DFT results

wurtsalt ZnZrN2 (P3m1) was studied in HSE06+D3, where its calculated minimum direct energy gap equals 3.98 eV, its crystallographic density Dx equals 6.44 g/cc and its signed distance to the hull of all other phases (positive above) equals -40 meV atom⁻¹.

CoCuAl6Te2 (cobalt copper aluminum telluride) (P4mm) was studied in r2SCAN+rVV10, where its ΔEf equals -0.29 eV atom⁻¹.

Within a study of an altermagnet's splitting in HSE06 (with r2SCAN+U's k-mesh correction), CdNi2F7 (cadmium nickel fluoride) (C2/c) (remark: from a coarse k-mesh) is found to have a HSE06 mean altermagnetic band splitting of 0.028 eV.

Within DFT (PBE), CaRuSi (calcium ruthenium silicide) (P4/nmm) is found to have a net magnetic moment μ of 0.00 μB/atom.

Within DFT (PBE), Nb2AlC MAX phase (P6_3/mmc) is found to have a V/N of 14.7 Å³/atom.

ZrScRu2 intermetallic (P4/mmm) was studied in PET-OMAD-S (machine-learned potential), where its V/N equals 16.3 Å³/atom.

Pt4Al5Si3 (platinum aluminum silicide) (P-43m) was studied in r2SCAN meta-GGA, where its V/N equals 16.5 Å³/atom.

HIO (Pnma) was studied in r2SCAN+rVV10, where its crystallographic density Dx equals 3.77 g/cc, its signed distance to the hull of all other phases (positive above) equals 109 meV atom⁻¹ and its E_coh per atom equals 2.71 eV atom⁻¹.

BAlP2 (P-4m2) was studied in GW (G₀W₀@PBEsol), where its calculated band gap Eg equals 1.27 eV.

RbNa2 intermetallic (P-3m1) was studied in AM05 (remark: doubtful: it includes the strain energy of another functional's geometry), where its ΔEf equals 0.06 eV atom⁻¹.

Within DFT (PBEsol), AgCuSn intermetallic (F-43m) (cell parameters taken from AgCuAl) is found to have a bulk resistivity at room temperature of 3.8 uOhm cm.

R8 Si (R-3) (under uniaxial strain of -1% in the [0001] direction) was studied in r2SCAN meta-GGA (remark: doubtful: the gap is so narrow that the bands may be crossed or inverted), where its calculated direct gap Eg,dir equals 0.988 eV. Experimentally, unstrained Si (Fd-3m) has a smallest direct gap of 3.4 eV (298 K, at Γ).

Within DD-RSH-CAM with spin-orbit coupling, CdGaAlTe4 (I-4) is found to have a calculated band gap Eg of 1.94 eV.

YAgPb intermetallic (P-62m) was studied in r2SCAN meta-GGA, where its crystallographic density Dx equals 9.09 g/cc, its signed distance to the hull of all other phases (positive above) equals 20 meV atom⁻¹, its E_coh per atom equals 3.77 eV atom⁻¹ and its DOS(EF) equals 0.13 per eV per atom.

BeZn2S3 (beryllium zinc sulfide) (P3m1) was studied in DFT (PBEsol), where its V/N equals 17.6 Å³/atom.

K3Na2AlO4 (potassium sodium aluminum oxide) (P1) was studied in r2SCAN meta-GGA, where its net magnetic moment μ equals 0.00 μB/atom.

Ba(SCN)Cl (P21/m) was studied in r2SCAN meta-GGA, where its net magnetic moment μ equals 0.00 μB/atom.

Within r2SCAN meta-GGA, bcc V (-1% isotropic strain within the (001) plane) (remark: doubtful) is found to have a bulk resistivity at room temperature of 29.1 uOhm cm. In experiments on unstrained V (Im-3m), the resistivity is 19.9 μΩ cm (293 K).

Within PET-OMAD-S (machine-learned potential), Mo2AlN (P63/mmc) is found to have a V/N of 12.6 Å³/atom.

Within a calculation of effective masses (r2SCAN on HSE06's structure, without spin-orbit coupling), spinel CdAl2O4 (Fd-3m) is found to have a r2SCAN-calculated average mh* of 1.53 m₀, a conduction-band density of states effective mass of 0.34 m₀, a minimum directional electron effective mass of 0.35 m₀, a largest principal value of the conduction-band effective mass tensor of 0.35 m₀, a CB to CB+1 separation ΔE at the CBM k-point of 4.28 eV and a hole DOS mass of 7.73 m₀.

hexagonal La2O3 (P-3m1) (at 7.5 GPa) was studied in PET-MAD-S 1.6 (machine-learned potential), where its average lattice thermal conductivity at room temperature equals 8.627 W/(m·K), its in-plane (⊥ c) lattice thermal conductivity at room temperature equals 8.913 W/(m·K), its κph ∥ c at room temperature equals 8.055 W/(m·K) and its isotopically pure lattice thermal conductivity κ_pure at room temperature, averaged over x, y and z equals 8.630 W/(m·K).

NiTe (nickel telluride) (P6_3/mmc) (cell parameters taken from PdTe) was studied in DFT (PBEsol), where its lowest optical phonon frequency at Γ (imaginary shown as negative) equals 44.13 cm^-1.

MgFeB4 (Cmmm) was studied in r2SCAN meta-GGA, where its crystallographic density Dx equals 4.03 g/cc, its E_coh per atom equals 5.40 eV atom⁻¹ and its DOS(EF) equals 0.018 per eV per atom.

YB4 (yttrium boride) (P4/mbm) was studied in r2SCAN meta-GGA, where its bulk modulus B equals 183 GPa. Experimentally, it has a bulk modulus of 185 GPa (powder, high-pressure X-ray diffraction).

Ba3SiO2 (P-42m) was studied in r2SCAN meta-GGA, where its calculated band gap Eg equals 0.70 eV.

Within r2SCAN+rVV10, Rb2CdF4 (rubidium cadmium fluoride) (I4/mmm) is found to have a shear modulus μ of 18 GPa and a modulus of elasticity in tension of 47 GPa.

Within DFT (PBEsol), Sr2InN (Cmcm) (wavelength: 1064, thickness: 10) is found to have a plasma energy (minimum over polarisation directions) of 0.87 eV, an intermediate principal plasma energy normalized to the largest of 0.65, a reflectance R at λ = 1064 nm of 53 %, a quasi-static Q_LSPR (−ε1/ε2) at 1064 nm of 0.00, a lightness L* of 73 and an a* (+ red, − green) of -6.

Within PET-OMAD-S (machine-learned potential), Sc2AlN3 (scandium aluminum nitride) (I4/mmm) (under uniaxial strain of +3% in the [001] direction) is found to have a V/N of 10.5 Å³/atom.

antifluorite Mg2Si (under uniaxial strain of +2.4% in the [111] direction) was studied in HSE03, where its calculated band gap Eg equals 0.37 eV. As measured, unstrained Mg2Si (antifluorite, Fm-3m) has a band gap of 0.77 eV (0 K).

AgHgSBr (Pmma) was studied in r2SCAN+D4, where its calculated band gap Eg equals 1.66 eV.

LaBi2O4Cl (P4/mmm) was studied in r2SCAN meta-GGA, where its crystallographic density Dx equals 7.61 g/cc, its signed distance to the hull of all other phases (positive above) equals -55 meV atom⁻¹ and its E_coh per atom equals 4.80 eV atom⁻¹.

BaMg2BiSb (P3m1) was studied in HSE06 hybrid DFT, where its calculated minimum direct energy gap equals 1.51 eV, its crystallographic density Dx equals 5.16 g/cc and its signed distance to the hull of all other phases (positive above) equals 2 meV atom⁻¹.